First-principles data

Crystal & Space group & System & Theory & Calculated band gap [eV] & measured \\
\hline
monoclinic BiBr$_2$SbSr$_4$ & P2$_1$/m, no. 11 & - & DFT-LDA & 0.58 & - \\
tetragonal LiPt$_2$Ru & P4/mmm, no. 123 & cell parameters taken from RuPt$_2$Au & WC & 0.00 & - \\
hexagonal GeNbTi & P$\bar{6}$2m, no. 189 & - & HISS & 0.00 & - \\
cubic F$_{12}$Li$_3$NaNi$_4$ & Im$\bar{3}$, no. 204 & - & HSE06 hybrid DFT & 6.36 & - \\
monoclinic As$_2$LaPSi & P2$_1$, no. 4 & - & r2SCAN0 & 1.26 & - \\
alpha-iron tetraphosphide & - & geometry: r2SCAN & DD-RSH-CAM & 1.82 & band gap = 0.32 eV (monoclinic, 300 K, thermal gap, twice the resistivity activation energy, resistivity vs temperature) \\
C15H12N2O3 & P21 & - & HSE06 hybrid DFT & 4.49 & - \\
Zn2Te3O8 & C2/c & - & GW (G0W0 from r2SCAN) & 5.41 & band gap = 3.75 eV (single crystal, optical absorption) \\